First-principles data

Bi5O7Br [Cmce, orthorhombic]
functional: r2SCAN+rVV10
calculated least direct gap: 3.31 eV
calculated band gap with spin-orbit coupling: 2.95 eV

In3AgLa6Te14 [P3, trigonal]
functional: HSE06
calculated least direct gap: 0.95 eV

LuBiO3 [C2/c]
functional: GW (G0W0 from r2SCAN)
calculated least direct gap: 4.80 eV
quasiparticle weight at valence top: 0.77
quasiparticle weight at conduction bottom: 0.82
calculated band gap with spin-orbit coupling: 4.30 eV
calculated least direct gap with spin-orbit coupling: 4.44 eV

La4Si3O12 [I-43d, cubic]
functional: HSE06
calculated least direct gap: 6.44 eV
calculated band gap with spin-orbit coupling: 6.40 eV

Ag2GeS3 [P21/c]
functional: HSE06
calculated least direct gap: 2.14 eV
experimental value: Ag2GeS3 (Cmc21): smallest direct gap = 2.13 eV (powder, UV-vis diffuse reflectance)

2H-molybdenum diselenide [P63/mmc, hexagonal], r2SCAN+rVV10 optimized structure
functional: HSE06
calculated least direct gap: 1.82 eV
experimental value: smallest direct gap = 1.57 eV (300 K, A exciton transition energy, exciton binding not added)

C2H2Cl2Cu2N3 [Pnna, orthorhombic]
functional: r2SCAN+rVV10
calculated least direct gap: 0.40 eV

Pt2ZnRb2O6 [C2/m, monoclinic]
functional: HSE06
calculated least direct gap: 3.70 eV
calculated band gap with spin-orbit coupling: 3.54 eV
calculated least direct gap with spin-orbit coupling: 3.68 eV

Os3LaO9 [P-3c1, trigonal]
functional: HSE06
calculated least direct gap: 1.99 eV
density: 8.55 g/cm³
energy above competing phases: 39 meV/atom

Tl3AsS4 [Pnma]
functional: r2SCAN+rVV10
calculated least direct gap: 1.73 eV
calculated band gap with spin-orbit coupling: 1.60 eV
experimental value: band gap = 1.8 eV

CdCsAsO4 [R-3, rhombohedral]
functional: HSE06
calculated least direct gap: 4.30 eV
calculated band gap with spin-orbit coupling: 4.10 eV

AsI3 [R-3]
functional: r2SCAN
calculated least direct gap: 2.50 eV